Simulation summary

With PBEsol+DMFT at 600 K with a fixed double counting, paramagnetic, we obtain for B20 FeGe [P213] (double counting: fixed, bands: pbesol, kelvin: 600) a PM-state E_gap (DMFT) of 0.0 eV, a largest dynamically screened local magnetic moment along a single axis in the paramagnetic phase (DMFT) of 0.65 μ_B and a largest single-axis instantaneous local moment from dynamical mean-field theory of 1.79 μ_B. In the lab, FeGe (P213) shows a band gap of 0 eV (a metal, no gap). With PBEsol+DMFT at 600 K with a fixed double counting, paramagnetic, we obtain for tetragonal Fe8Th3LaGe8 [P4/mmm, tetragonal] (double counting: fixed, bands: pbesol, kelvin: 600) a PM-state E_gap (DMFT) of 0.0 eV, a m*/m_DFT from DMFT of 2.99, a γ per formula unit (DMFT) of 211.3 mJ/(mol K²), a largest dynamically screened local magnetic moment along a single axis in the paramagnetic phase (DMFT) of 1.54 μ_B and a largest single-axis instantaneous local moment from dynamical mean-field theory of 2.24 μ_B. With r²SCAN+DMFT at 600 K with a fixed double counting, paramagnetic, we obtain for monoclinic Zn22Ni3 [C2/m, monoclinic] a PM-state E_gap (DMFT) of 0.0 eV, a m*/m_DFT from DMFT of 1.04, a γ per formula unit (DMFT) of 12.1 mJ/(mol K²), a largest single-axis instantaneous local moment from dynamical mean-field theory of 0.85 μ_B and a largest dynamically screened local magnetic moment along a single axis in the paramagnetic phase (DMFT) of 0.03 μ_B. Calculations on orthorhombic Ga5Rh2Co2Li2 [Cmcm, orthorhombic] (double counting: fixed, bands: r2scan, kelvin: 600) with r²SCAN+DMFT at 600 K with a fixed double counting, paramagnetic yield a PM-state E_gap (DMFT) of 0.0 eV, a largest dynamically screened local magnetic moment along a single axis in the paramagnetic phase (DMFT) of 0.73 μ_B and a largest single-axis instantaneous local moment from dynamical mean-field theory of 1.56 μ_B. With r²SCAN+DMFT at 600 K with a fixed double counting, paramagnetic, we obtain for tetragonal Al2Fe4TaSc [P4/mmm, tetragonal] (double counting: fixed, bands: r2scan, kelvin: 600) a PM-state E_gap (DMFT) of 0.0 eV, a m*/m_DFT from DMFT of 1.50, a γ per formula unit (DMFT) of 46.5 mJ/(mol K²), a largest dynamically screened local magnetic moment along a single axis in the paramagnetic phase (DMFT) of 0.46 μ_B and a largest single-axis instantaneous local moment from dynamical mean-field theory of 1.71 μ_B. With PBEsol+DMFT at 600 K, paramagnetic, we obtain for SrCuO3 [Pm-3m] (double counting: following, bands: pbesol, kelvin: 600) a PM-state E_gap (DMFT) of 0.0 eV, a m*/m_DFT from DMFT of 1.06, a γ per formula unit (DMFT) of 2.6 mJ/(mol K²), a largest dynamically screened local magnetic moment along a single axis in the paramagnetic phase (DMFT) of 0.05 μ_B and a largest single-axis instantaneous local moment from dynamical mean-field theory of 0.90 μ_B. With r²SCAN+DMFT at 600 K with a fixed double counting, paramagnetic, we obtain for L12 Co3Ti (double counting: fixed, bands: r2scan, kelvin: 600) a PM-state E_gap (DMFT) of 0.0 eV, a m*/m_DFT from DMFT of 1.45, a γ per formula unit (DMFT) of 13.8 mJ/(mol K²), a largest dynamically screened local magnetic moment along a single axis in the paramagnetic phase (DMFT) of 0.21 μ_B and a largest single-axis instantaneous local moment from dynamical mean-field theory of 1.59 μ_B. Calculations on tetragonal Ga5Mn2Sc [I4/mmm, tetragonal] with PBEsol+DMFT at 600 K with a fixed double counting, paramagnetic yield a PM-state E_gap (DMFT) of 0.0 eV, a largest single-axis instantaneous local moment from dynamical mean-field theory of 3.21 μ_B and a largest dynamically screened local magnetic moment along a single axis in the paramagnetic phase (DMFT) of 2.89 μ_B.